Computed values

## trigonal SSe₅Sn₃ [P3m1, No. 156]
PET-OMat-S+D3(BJ) (machine-learned potential) results
G_VRH: 16.87 GPa
Young's modulus (Voigt–Reuss–Hill average): 42.99 GPa
elastic stiffness coefficient c11: 107.3 GPa
elastic stiffness coefficient c12: 34.40 GPa
elastic stiffness coefficient c13: 18.77 GPa
elastic stiffness coefficient c33: 21.29 GPa

## AgMo3Se3 [Imma]
r2SCAN+rVV10 results
mean atomic volume: 20.1 A^3/atom

## monoclinic O₄₂Pb₂₅ [Cm, No. 8], spin-restricted
r2SCAN+rVV10 results
crystal density: 8.62 g/cm^3
cohesive energy E_c: 3.99 eV per atom

## orthorhombic HSi [Pnma, No. 62]
r²SCAN results
crystal density: 1.58 g/cm^3
signed distance to the hull of all other phases (positive above): 45 meV/atom
cohesive energy E_c: 3.46 eV per atom

## tetragonal LaNi₂Sb₂ [P4/nmm, No. 129]
r²SCAN results
highest zone-centre vibrational wavenumber excluding the longitudinal-optical (LO) shift: 220 cm⁻¹
min. optical phonon freq.: -19 cm⁻¹

## tetragonal BaCs₂SnTe₄ [I4̄2m, No. 121]
HSE06 results
calculated band gap: 1.93 eV

## InBN2 [P-4m2], -3% biaxial strain in the (001) plane
HSE06@PBE results
calculated band gap: 1.88 eV

## ZrSiO4 [I-4m2]
PBE results
static dielectric constant κ: 35.9
observed: ZrSiO4 (phase not stated): static permittivity = 12.5 (approximate value)

## monoclinic sodium tetrahydroxocuprate (Na₂Cu(OH)₄) [P2₁/c, No. 14]
r²SCAN results
mean atomic volume: 9.5 A^3/atom
observed: Na2Cu(OH)4 (Pna21): volume = 9.28 Å³/atom (diffraction)

## rhombohedral BPt₆Rh₃ [R3m, No. 160]
r²SCAN results
crystal density: 17.62 g/cm^3
signed distance to the hull of all other phases (positive above): 9 meV/atom
cohesive energy E_c: 5.76 eV per atom
D(E_F): 1.17 per eV per atom

## monoclinic BiCdClO₂ [P2₁/m, No. 11]
HSE06 results
calculated smallest direct band-gap energy E_g,dir: 4.28 eV

## tetragonal AlAs₂Ga₂N [I4̄m2, No. 119], +1% (001) biaxial strain
PBE results
calculated band gap: 0.00 eV

## Nb3Re [P4/mmm]
PBEsol results
mean atomic volume: 16.6 A^3/atom

## rhombohedral germanium(II) telluride, -2% uniaxial strain parallel to [11̄00]
PBEsol results
transverse sound velocity v_t of the polycrystalline aggregate: 2.302 km/s
θ_D from the mean sound velocity: 255.4 K
observed: unstrained GeTe (R3m): transverse speed of sound = 1.8 km/s (polycrystal, resonant ultrasound spectroscopy); unstrained GeTe (rhombohedral, R3m): Debye temperature = 215.3 K (ceramic, 300 K, from elastic constants, derived from ultrasonic sound velocities)

## K2MgSc2S5 [R3m]
r2SCAN+rVV10 results
mean atomic volume: 21.9 A^3/atom

## orthorhombic vanadium(II) iodide (VI₂) [Pbcn, No. 60]
r²SCAN results
mean atomic volume: 31.6 A^3/atom